## AcH<sub>2</sub>N<sub>2</sub>Na (Cm, #8)
r2SCAN+U ΔSCF, scaled to measurement results
predicted lowest Ce³⁺ 4f → 5d excitation energy: 2.51 eV

## Y3GaO6 (Cmc21)
r2SCAN+U ΔSCF, scaled to measurement results
predicted lowest Ce³⁺ 4f → 5d excitation energy: 3.03 eV

## La<sub>2</sub>O<sub>5</sub>Sr<sub>2</sub> (Cmce, #64)
PBEsol ΔSCF, scaled to measurement results
predicted lowest Ce³⁺ 4f → 5d excitation energy: 2.56 eV